DFT results

Compound & Space group & System & Method & Calculated band gap [eV] & expt. \\
\hline
TiNb$_2$Au$_9$ & P-3m1, No. 164 & - & PBEsol+SOC & 0.00 & - \\
Hf$_x$Ti$_{1-x}$S$_3$ (x = 0.233) & P2$_1$/m, No. 11 & statistically disordered mixed crystal & HSE & 1.26 & - \\
4H-carborundum & - & +1.5% shear strain between [0001] and [1-100] & RS-DDH & 3.20 & unstrained SiC (4H polytype, P63mc): band gap = 3.26 eV \\
Ca$_3$W$_2$N$_6$ & I4/mmm, No. 139 & - & HSE & 0.00 & - \\
Y$_2$H$_2$O$_2$SeS & Pm, No. 6 & - & r²SCAN & 3.02 & - \\
Al$_2$TeSe$_2$ & P1, No. 1 & on the lattice of Ga2TeSe2 & HSE & 2.95 & - \\
Pt$_3$Ni$_3$GeSi$_2$ & I-4m2, No. 119 & - & r²SCAN & 0.00 & - \\
NbNi$_2$Cu & P4/mmm, No. 123 & on the lattice of NbIr2Cu & HISS & 0.00 & - \\
Al$_4$BAs$_3$P$_2$ & R3m, No. 160 & - & GGA-PBEsol & 0.55 & - \\
Cs4H4SeS3 & Cm & - & HSE & 4.05 & - \\
Ag$_2$CuAlSe$_4$ & I-4, No. 82 & - & HSE & 0.00 & - \\
CoPt$_3$ & - & thin film exposing the (111) face, about 11 Å thick, with Ti for the outermost Co & HSE03 & 0.00 & - \\
Cd2Hf3S8 & P4332 & - & HSE & 1.78 & - \\
Hf$_4$PtPd & P4/mmm, No. 123 & +1.5% biaxial strain in the (001) plane & GGA-PBEsol & 0.00 & - \\
BaRu$_3$O$_{12}$ & R3c, No. 161 & - & HSE & 0.00 & - \\
Ni$_3$SnSe$_4$ & Amm2, No. 38 & - & HSE & 0.00 & - \\